| crystal | space group | system | theory | remark | result | experiment |
|---|---|---|---|---|---|---|
| melt-quenched amorphous 40GeO2–40ZrO2–20HfO2 (mol%) | - | - | r2SCAN+rVV10 | a learned potential made the glass | harmonic phonon specific heat at 100 K 0.168 J/g·K; harmonic phonon specific heat at 150 K 0.255 J/g·K; harmonic phonon specific heat at 200 K 0.323 J/g·K; harmonic phonon specific heat at 250 K 0.374 J/g·K; harmonic phonon specific heat at 300 K 0.413 J/g·K; harmonic phonon specific heat at 400 K 0.464 J/g·K | - |
| amorphous Hf63Ta19Y12Si6 oxide | - | - | r2SCAN+rVV10 | a learned potential made the glass | mass density ρm 8.307 g/cm^3; Young's modulus of elasticity 122.426 GPa; average coordination number of the cations 6.159; avg. bond length 2.089 Å; energy of formation ΔEf -3.558 eV per atom | - |
| ZnTi4N3 | P63/mmc | neutral N vacancy | r²SCAN | - | change in total cell magnetization due to one vacancy 0.00 Bohr magnetons | - |
| 3R-LaCuO2 | - | +3% [11-20] uniaxial strain, lateral dimensions fixed | LDA | without LO-TO splitting | highest Γ-point phonon frequency 658 cm-1 | unstrained LaCuO2 (3-layer polytype, R-3m): highest zone-centre phonon = 652 cm⁻¹ (powder, Raman) |
| F-43m CdTe(100) on top of Fm-3m BaS(100) | - | - | r2SCAN+rVV10 with HSE06 band edges | - | band offset VBM(CdTe) − VBM(BaS) 1.26 eV; band offset CBM(CdTe) − CBM(BaS) -0.512 eV | - |
| Cs2LiAlCl6 | Fm-3m | at a pressure of 1.5 GPa | r²SCAN | - | lowest Γ-point phonon frequency excluding acoustic modes (imaginary reported as negative) 66.58 cm-1; mean clamped-ion dielectric constant 2.959; long-wavelength index of refraction (isotropic average) 1.720; ne − no 0.000 | - |
| Sr3PoO6 | P21/c | - | r²SCAN | - | principal component of the electric field gradient at the polonium site 3.23 ×10²¹ V/m²; quadrupole asymmetry parameter for polonium 0.96 | - |
| CaCuGe3 | I4mm | - | r²SCAN | - | CIELAB lightness L* 80; CIELAB a* 2; CIE b* -2; C* 2 | - |
| Ta5VPd4 | Cmmm | - | GGA-PBEsol | doubtful: it relaxed to a cell whose proportions differ from the given one's by over 8% | longitudinal acoustic velocity (polycrystalline average) 4.584 km/s; speed of sound (shear waves, polycrystal) 2.127 km/s; Debye temperature from elastic wave velocities 283.4 K | - |
| Rb2NbPdS4 | Fddd | - | r2SCAN+rVV10 | - | magnetization M 0.00 μB/atom | - |
| Y5Si3 | P63/mcm | - | r²SCAN | - | mean atoms-in-molecules (AIM) charge on Y 1.45 e; mean atoms-in-molecules (AIM) charge on Si -2.29 e | - |
| KUSe3 | Pnma | - | r2SCAN+rVV10 | - | Wulff-shape surface energy Σγ_hkl A_hkl/ΣA_hkl 0.37 J m⁻²; surface area fraction of the dominant form on the equilibrium crystal shape 56 %; Wulff shape flatness 1.24; equilibrium crystal shape (ECS) elongation 2.25; formation energy at a particle size of 5 nm -1.295 eV per atom | - |
| Sr3TeS2 | P-3m1 | at 600 kelvin | r2SCAN+rVV10 | - | lattice thermal conductivity κL of an individual 100 nm crystallite along the a axis 1.8 W/(m K); b-axis lattice thermal conductivity of a single 100 nm grain 1.8 W/(m K); single-grain lattice thermal conductivity κl (c axis, 100 nm grain) 1.7 W/(m K) | - |
| Li3SbSe2Te2 | Cmm2 | - | r²SCAN | doubtful | hole effective mass mh* harmonically averaged over directions 1.065 m0 | - |
| Ca8N4S | F-43m | - | r²SCAN | - | effective e33 along the optimum direction 0.54 C/m2; largest longitudinal piezoelectric charge coefficient 9.8 pC/N; largest shear component of the piezoelectric strain tensor 16.9 pC/N; magnitude of dh 0.0 pC/N; largest longitudinal piezoelectric voltage constant 68.7 mV m/N; largest squared electromechanical coupling coefficient for thickness vibration 2.3 % | - |
| Ti4SnC3 | P63/mmc | - | r²SCAN | - | volume-normalised absorption cross-section of a small spherical particle in water over 400–700 nm 13 μm²/μm³; volume-normalised absorption cross-section of a small spherical particle in water over 700–1350 nm 4.8 μm²/μm³ | - |
| La2NiGaO6 | C2/m | - | r2SCAN+U | - | electron density-of-states effective mass 2.5 m0; effective density of states at the conduction band edge at 300 K 9.7e+19 per cm³; gap to the next-higher conduction band in the same spin channel 4.08 eV; absolute energy difference between the majority- and minority-spin conduction band edges 1.54 eV; hole effective mass 1.0 m0; hole DOS mass mdh 0.82 m0 | - |
| Y5SiSe4 | I4/m | - | r²SCAN | - | principal component of the electric field gradient at the silicon site 1.45 ×10²¹ V/m²; quadrupole asymmetry parameter for silicon 0.00; principal component of the electric field gradient at the selenium site 1.95 ×10²¹ V/m²; quadrupole asymmetry parameter for selenium 0.44 | - |
| CaLaMnNbO6 | Pc | - | r2SCAN+U shifted to the HSE06 gap | - | zero-frequency electronic refractive index 2.13; high-frequency relative permittivity 4.54; n at 589 nm 2.20; optical anisotropy Δn in the long-wavelength limit 0.025; birefringence at a wavelength of 589 nm 0.029; νd 21 | - |
| ScTaCoRu | P4mm | - | r2SCAN + SOC | - | local orbital moment on Sc for spin quantisation along the c axis -0.001 Bohr magnetons; local orbital moment on Co for spin quantisation along the c axis 0.065 Bohr magnetons; local orbital moment on Ru for spin quantisation along the c axis -0.005 Bohr magnetons | - |
| InSnSe | P-3m1 | at 600 kelvin | r2SCAN+rVV10 | metallic, and in good metals electrons carry most of the heat; the lattice part leaves out scattering by electrons, so may be too high | lattice thermal conductivity κL of an individual 100 nm crystallite along the a axis 1.9 W/(m K); b-axis lattice thermal conductivity of a single 100 nm grain 1.9 W/(m K); single-grain lattice thermal conductivity κl (c axis, 100 nm grain) 0.38 W/(m K) | - |
| LaSc2Se4 | Cmcm | - | r²SCAN | - | formation energy per atom -2.09 eV per atom | - |
| C4H16I4N2O2Pb | P21/c | - | r2SCAN + SOC | - | VB spin splitting 0.00 meV; coefficient α of the SOC-induced valence-band spin splitting 0.00 eV Å; spin-splitting energy ΔE (CB) 0.00 meV; SOC-induced spin-splitting parameter α (conduction band) 0.00 eV Å | - |
| rock-salt GaTe | - | -2% uniaxial deformation along [111] | HSE | - | lowest Γ-point phonon frequency excluding acoustic modes (imaginary reported as negative) 71.03 cm-1 | - |